DFT results

crystal & symmetry & case & experimental value & theory & average volume per atom [A^3/atom] \\
\hline
BGaAl3As5 & Imm2 & - & - & LDA & 20.4 \\
Rb2TaBr4Cl2 & C2/m, monoclinic & - & - & r²SCAN+rVV10 & 30.4 \\
Mn3O4F2 & Cm, monoclinic & - & - & r²SCAN+U & 10.4 \\
Nb4VRh5 & P4/mmm & +0.75% biaxial strain in the (001) plane & - & PBEsol & 15.1 \\
(NH4)2B12H12 & Fm-3, cubic & - & volume = 9.46 Å³/atom (diffraction) & r²SCAN+rVV10 & 9.1 \\
NbWAl & Cmcm & - & - & r²SCAN+SOC & 16.3 \\
V6AlSn & Pm-3, cubic & - & - & SevenNet-0 (machine-learned potential) & 14.6 \\
SrZnAsH & R-3m, rhombohedral & - & - & r2SCAN & 19.8 \\
Y2NiIrAl4 & Amm2, orthorhombic & - & - & r2SCAN & 18.4 \\
KNaNi2O4 & C2/m & - & - & r²SCAN+U & 10.8 \\
V6FePt & Pm-3, cubic & - & - & r2SCAN & 13.2 \\
Cs2CdGeTe4 & I-42m, tetragonal & - & - & r²SCAN+D3(BJ) & 38.1 \\
Y8Pt3Te4Se & R-3m, rhombohedral & - & - & r²SCAN+rVV10 & 26.9 \\
WTiMo2S8 & Imm2, orthorhombic & +0.8% uniaxial strain along [001] & - & r²SCAN+D3(BJ) & 18.2 \\
Ba4Mg4AsP3O2 & Amm2, orthorhombic & -4.5% biaxial strain in the (010) plane & - & PBEsol & 20.3 \\
CaAgP & P-62m, hexagonal & - & volume = 19.93 Å³/atom (diffraction) & r2SCAN & 19.9 \\
ScAl2Si & I-4m2 & - & - & PBEsol & 16.2 \\
CoNiGe2 & P2_1/m, monoclinic & - & - & PET-OMat-S (machine-learned potential) & 13.1 \\
KAlTe2 & I4/mcm & - & - & r²SCAN+rVV10 & 31.8 \\
ZrPt6Cu & P4/mmm, tetragonal & at 16 GPa & - & PET-MAD-S 1.6 (machine-learned potential) & 14.3 \\
AtCl3 & Cmc2_1, orthorhombic & - & - & r²SCAN+rVV10 & 30.6 \\
Hf4NiPd7Zn4 & P-43m, cubic & - & - & r²SCAN+rVV10 & 15.6 \\
Rb2SmTmS4 & P2/m, monoclinic & - & - & r²SCAN+rVV10 & 27.1 \\
Ho5Zr3Ni16As12 & P-62m, hexagonal & - & - & r2SCAN & 15.0 \\